monoclinic Y12Bi3VO28 (C2/m), non-spin-polarized by r²SCANh -> V/N 13 Å³ per atom
rutile NiF2(110), top layer F, then Ni2F2, from the bulk band edges by HSE06 -> CBM depth below vacuum 3.5 eV
monoclinic Cs3NaU2S6 (C2/m) by r²SCAN+rVV10 -> U 6d projected DOS at the Fermi level (states/eV per U atom) 0.056, U 5f projected DOS at the Fermi level (states/eV per U atom) 0.76, S 3p projected DOS at the Fermi level (states/eV per S atom) 0.030
chalcopyrite CdSiAs2 (I-42d) by HSE06 + SOC -> Seebeck tensor component Saa at 900 K without doping -529 μV K⁻¹, thermoelectric power of the undoped crystal parallel to the c axis at 900 K -480 μV K⁻¹
Y3MgIr8 (R3m) by r2SCAN -> average net Bader charge per Y atom 1.75 e, average net Bader charge per Mg atom 1.64 e, average net Bader charge per Ir atom -0.86 e
spinel MgCr2S4 by r2SCAN -> Curie point temperature 100 K, T_ord (mean field) 192 K, Curie–Weiss temperature 192 K, energy width of the spin-wave spectrum 53 meV, magnon stiffness 30 meV Å², exchange stiffness constant 0.55 pJ/m
cubic Ta6Ni16Si7 (Fm-3m) by r2SCAN -> Ta 5d projected DOS at the Fermi level (states/eV per Ta atom) 0.80, Ni 3d projected DOS at the Fermi level (states/eV per Ni atom) 0.60, Si 3p projected DOS at the Fermi level (states/eV per Si atom) 0.22
orthorhombic Mg6Ir11B6 (Pmmm) by r2SCAN -> imaginary part of the interband dielectric function at 3 eV 11, imaginary part of the interband dielectric function at 5 eV 8.6
tetragonal AgCuIn2Se4 (I-4), under +3% shear between [001] and [100] by HISS -> calculated energy band gap 1.3 eV; vs experimental value: AgCuIn2Se4 (alloy, I-42d): band gap = 1.14 eV (film, optical absorption)
triclinic Ag16Cu8RuP7Se32 (P1) by r2SCAN (remark: the magnetic order is undecided) -> largest site-resolved magnetic moment 0.40 Bohr magnetons, magnetic polarization J 0.01 T, lowest energy among non-FM spin configurations, referenced to FM -1 meV per magnetic atom
rhombohedral ScBr3 (R-3), hole transport by HSE06 + SOC -> Seebeck coefficient at 900 K and a carrier concentration of 1e+18 cm⁻³ 732 μV K⁻¹, Seebeck coefficient at 900 K and a carrier concentration of 1e+19 cm⁻³ 533 μV K⁻¹, Seebeck coefficient at 900 K and a carrier concentration of 1e+20 cm⁻³ 337 μV K⁻¹, Seebeck coefficient at 900 K and a carrier concentration of 1e+21 cm⁻³ 150 μV K⁻¹
Cs2YbCl4 (I4/mmm), -0.75% biaxial strain in the (001) plane by r2SCAN -> E_strain 0.646 meV per atom, mean in-plane stress (negative in compression) -0.393 GPa